{"compound": "K2NaIn3Cl6", "space_group": "C2/m", "method": "hybrid DFT (HSE06)", "theoretical energy gap [eV]": 3.40}
{"compound": "WPtSe4", "space_group": "C2/m", "method": "hybrid DFT (HSE06)", "theoretical energy gap [eV]": 0.00}
{"compound": "CsLuNb6Cl18", "space_group": "P-31c", "method": "hybrid DFT (HSE06)", "theoretical energy gap [eV]": 1.46}
{"compound": "wurtzite ZnTe", "space_group": "P63mc", "method": "DFT (LDA)", "theoretical energy gap [eV]": 0.97, "lab value": "ZnTe (P63mc): band gap = 2.3 eV (nanostructure, micro-photoluminescence of single nanowires at room temperature)"}
{"compound": "SiO2", "space_group": "Ibam", "method": "hybrid DFT (HSE06)", "theoretical energy gap [eV]": 7.52, "lab value": "SiO2 (amorphous, fused silica): band gap = 9.0 eV (298 K)"}
{"compound": "Li4Tb3SbS8", "space_group": "R-3m", "method": "hybrid DFT (HSE06)", "remark": "4f levels left out", "theoretical energy gap [eV]": 2.25}
{"compound": "NpAsTe", "space_group": "P21/m", "method": "hybrid DFT (HSE06)", "theoretical energy gap [eV]": 0.00}
{"compound": "Ta5Pt3", "space_group": "Cmmm", "method": "HSE12s", "theoretical energy gap [eV]": 0.00}
{"compound": "Sr5Nb4O15", "space_group": "P-3c1", "method": "hybrid DFT (HSE06)", "theoretical energy gap [eV]": 4.39, "lab value": "optical gap = 4.04 eV (at an unstated temperature, from the onset of diffuse reflectance, on a powder)"}
{"compound": "1T-HfS2", "space_group": "P-3m1", "method": "HSE06+D3", "theoretical energy gap [eV]": 1.59, "lab value": "band gap = 1.7 eV"}
{"compound": "K2TiPoS2", "space_group": "Cmcm", "method": "hybrid DFT (HSE06)", "theoretical energy gap [eV]": 1.14}
{"compound": "RbTbSe2", "space_group": "R-3m", "method": "hybrid DFT (HSE06)", "remark": "4f levels left out", "theoretical energy gap [eV]": 2.73}